Formula  Symmetry  System  Functional  Remark  Result  experiment
rhombohedral KScO$_2$  R$\bar{3}$m  -  r2SCAN meta-GGA  -  energy above hull 0.0 meV/atom; cohesive energy 5.66 eV/atom; density 3.53 g/cm³  density = 3.46 g/cm³ (α-NaFeO2 type, powder)
MgSnSi2O6  -  sheet  HSE06+D3  -  calculated band gap 4.53 eV  -
monoclinic La$_3$IrPt  C2/m  -  r2SCAN meta-GGA  -  unscreened plasma energy of free electrons 2.54 eV; least unscreened plasma energy over polarisations 2.34 eV; lowest plasmon 11.08 eV; plasmonic quality −ε1/ε2 at 633 nm 0.02; sunlight absorbed by an opaque piece 48 %; daylight through a 10 nm film 41 %  -
monoclinic La(SeO$_3$)F  P2$_1$/c  -  r2SCAN meta-GGA  -  mean Bader charge (La) 2.32 e; mean Bader charge (Se) 2.09 e; mean Bader charge (O) -1.20 e; mean Bader charge (F) -0.80 e  -
a-Si$_{22}$As$_8$Te$_{70}$  -  -  r2SCAN+rVV10  a learned potential made the glass  density 4.832 g/cm³; Young's modulus 18.620 GPa; mean coordination 2.570; mean bond length 2.600 Å; formation energy 0.052 eV/atom  -
tetragonal WCo$_3$Al$_2$  P4/mmm  -  MS-PBEl  -  volume 11.8 Å³ per atom  -
Co$_2$MnSi(110)/MgAl$_2$O$_4$(110) interface  -  -  r2SCAN+rVV10  -  shortest distance across 1.89 Å; interface dipole 0.935 eV  -
Pd21Ge8  I41/a  (101) surface, ending in Pd over Pd2Ge  r2SCAN meta-GGA  -  tensile surface stress averaged over directions 1.9 N/m  -
orthorhombic cobalt diantimonide  Pnnm  -  r2SCAN meta-GGA  -  interband ε2 (3 eV) 30; interband ε2 (5 eV) 10  -
a-Cu$_{60}$N$_{40}$  -  -  r2SCAN meta-GGA  a learned potential made the glass  density 5.719 g/cm³; mean coordination 7.64; mean bond length 2.392 Å; formation energy 0.651 eV/atom  -
tetragonal LuAg$_2$GaS$_4$  I$\bar{4}$  -  HSE06 hybrid DFT  -  volume 24.0 Å³ per atom  -
MgYTl  -  slab model of the (10$\bar{1}$0) surface, ≈13 Å thick, Tl → In substitution at the outermost Tl sites  r2SCAN+rVV10  -  density of states within about 0.2 eV of the Fermi level 0.614 states/eV per atom  -
MoSCl3  C2/c  -  HSE06 hybrid DFT  -  calculated band gap 2.83 eV  -
orthorhombic cobalt antimony sulfide  Pbca  -  r2SCAN meta-GGA  -  strongest infrared line 214 cm-1; strongest infrared line's intensity 165 km/mol; total infrared intensity 845 km/mol; highest polar longitudinal frequency 356 cm-1  -
triclinic C$_8$H$_{11}$Br$_3$Ti  P$\bar{1}$  -  r2SCAN+rVV10  -  volume 12.3 Å³ per atom  volume = 12.73 Å³/atom (150 K, diffraction)
trigonal Ca$_2$Cu$_4$GeSi  P$\bar{3}$m1  -  r2SCAN meta-GGA  -  calculated band gap 0.00 eV  -
triclinic C$_{18}$H$_{14}$O$_4$  P$\bar{1}$  -  r2SCAN+rVV10  -  electron effective mass 4.50 electron masses  -
Fd-3m MgSc2S4(100) on C2/c BiVO4(010)  -  -  r2SCAN+rVV10  -  work of separation 1.10 J/m²; shortest distance across 2.04 Å; interface dipole 1.22 eV  -
beta-AuSe  C2/m  -  r2SCAN meta-GGA  -  colour CIELAB (L*) 66; colour CIELAB (a*) 0.00; colour CIELAB (b*) 2; colour CIELAB (C*) 2  -
hexagonal Ba$_2$CaAg$_6$  P6/mmm  -  r2SCAN meta-GGA  -  interband ε2 (0.5 eV) 49; interband ε2 (0.75 eV) 29; interband ε2 (1 eV) 16; interband ε2 (1.25 eV) 19; interband ε2 (1.5 eV) 19; interband ε2 (2 eV) 12  -
hexagonal LaIr$_2$Al$_3$  P6/mmm  -  r2SCAN meta-GGA  -  field gradient Vzz (La) 29.5 ×10²¹ V/m²; field gradient's asymmetry (La) 0.00; quadrupole coupling size (La) 147 MHz; highest NQR line (La) 31.5 MHz; field gradient Vzz (Al) 3.71 ×10²¹ V/m²; field gradient's asymmetry (Al) 0.91  -
triclinic KMnSn$_2$Cl$_8$  P$\bar{1}$  -  r2SCAN+U+rVV10  -  sizes of spin moments (with spin-orbit coupling, Mn) 3.77 μB; net spin moment (with spin-orbit coupling) 4.00 μB per formula unit  -
Sr-hardystonite (strontium zinc silicate)  -  missing O atom, at (0.36, 0.86, 0.74) on a 4e lattice site  HSE06 hybrid DFT  further charges may be stable  transition level above valence band (+2/0) 2.89 eV; transition level below conduction band (+2/0) 2.92 eV  -
SrAcGaO4  I4mm  on the lattice of SrAcAlO4  HSE06 hybrid DFT  -  calculated smallest direct gap 5.029 eV  -
NiAs-type SnCu  P6$_3$/mmc  -  optPBE-vdW  -  calculated band gap 0.00 eV  -
anatase titanium dioxide  -  +1.5% uniaxial strain parallel to [110]  r2SCAN meta-GGA  -  lowest optical phonon at the zone centre (negative if imaginary) 143.2 cm⁻¹; mean lattice thermal conductivity at 300 K 11.17 W/(m K); lattice thermal conductivity across the c axis at 300 K 13.31 W/(m K); lattice thermal conductivity along the c axis at 300 K 6.876 W/(m K); mean lattice thermal conductivity at 300 K with a single isotope of each element 11.21 W/(m K)  TiO2 (I41/amd): thermal conductivity = 13.9 W/(m K) (film, 345 nm, in the basal plane, 295 K, beam-offset time-domain thermoreflectance), thermal conductivity = 4.3 W/(m K) (film, 345 nm, along c, 295 K, time-domain thermoreflectance); TiO2 (anatase, I41/amd): thermal conductivity = 5.7 W/(m K) (300 nm polycrystalline sputtered film, through-thickness, electrical conductivity below 3 S/m, pulsed light heating thermoreflectance)
monoclinic Cd$_2$Zn$_2$Te$_3$Se  C2  conduction electrons  HSE06 + spin-orbit coupling  -  highest power factor over relaxation time (300 K) 1.3 ×10¹⁰ W/(m K² s); highest power factor over relaxation time (600 K) 3.6 ×10¹⁰ W/(m K² s); highest power factor over relaxation time (900 K) 6.5 ×10¹⁰ W/(m K² s)  -
R-niobium pentoxide  C2/m  (001) slab, top layer O, then Nb  r2SCAN meta-GGA  -  outer atoms move out from slab middle (O) 0.13 Å  -
orthorhombic MnNi$_2$Al$_3$  Cmmm  -  r2SCAN meta-GGA  -  density 5.64 g/cm³; energy above competing phases 62 meV/atom; cohesive energy 4.38 eV/atom; states at Fermi level 0.49 per eV per atom  -
rhombohedral Ga$_4$B$_6$O$_{15}$  R3  -  r2SCAN meta-GGA  -  calculated band gap 5.41 eV  -
Al(111) on B-ended ScB2(11−21) (aluminium diboride structure)  -  -  r2SCAN+rVV10  -  work of separation 2.87 J/m²; work of adhesion (at most twice the metal's surface energy) 2.06 J/m²; contact angle 0 degrees; spacing 1.54 Å  -
La2NCl  R-3m  -  r2SCAN meta-GGA  -  mean Bader charge (La) 1.38 e; mean Bader charge (N) -1.87 e; mean Bader charge (Cl) -0.89 e  -